SrSnF6 (P312, #149); HSE06; lattice constant a: 5.549 Å; lattice constant c: 5.306 Å; density: 3.759 g/cm³; mean distance to the nearest neighbour: 2.034 Å; mean distance from Sn to its 6 nearest neighbours: 1.976 Å
Sc2Al3BN6 (R3, #146), +2% biaxial strain in the (0001) plane; PBEsol; lattice constant a: 5.589 Å; lattice constant c: 14.32 Å; density: 3.418 g/cm³; mean distance to the nearest neighbour: 1.812 Å; shortest distance from B to its first shell of neighbours: 1.603 Å; longest distance from B to its first shell of neighbours: 1.735 Å
Co2TiGa (Fm-3m); HSE06; lattice constant a: 5.885 Å [measured: a = 5.85 Å]
Bi3TaO7 (C2221, #20), Ti dopant on a Ta site, 1 in 4; r2SCAN; lattice constant a: 7.846 Å; lattice constant b: 10.86 Å; lattice constant c: 7.595 Å; mean distance from the doped site to its 6 nearest neighbours: 1.991 Å; change in volume per atom: -1.233 %
Sc3Zn2Ga (P-3m1, #164); r2SCAN; lattice constant a: 4.711 Å; lattice constant c: 5.777 Å; density: 5.015 g/cm³; mean distance to the nearest neighbour: 2.837 Å; shortest distance from Zn to its first shell of neighbours: 2.820 Å; longest distance from Zn to its first shell of neighbours: 3.379 Å
Y2Ni3ZnGe4 (P-4m2, #115), at 12 GPa; r2SCAN; lattice constant a: 3.941 Å; lattice constant c: 9.629 Å; density: 7.882 g/cm³; mean distance to the nearest neighbour: 2.439 Å; shortest distance from Ge to its first shell of neighbours: 2.253 Å; longest distance from Ge to its first shell of neighbours: 2.404 Å
Ti2AlN (P63/mmc, #194), +1.6% uniaxial strain along [0001]; r2SCAN; lattice constant a: 2.971 Å; lattice constant c: 13.83 Å; density: 4.296 g/cm³; mean distance to the nearest neighbour: 2.275 Å; shortest distance from Ti to its first shell of neighbours: 2.083 Å; longest distance from Ti to its first shell of neighbours: 2.083 Å [measured: unstrained Ti2AlN (211 MAX phase, P63/mmc): density = 4.25 g/cm³; unstrained Ti2AlN (P63/mmc): a = 2.999, c = 13.65 Å]
YAG (Y3Al5O12) (Ia-3d); HSE06+D3; lattice constant a: 11.905 Å [measured: a = 12.01 Å (garnet, 298 K)]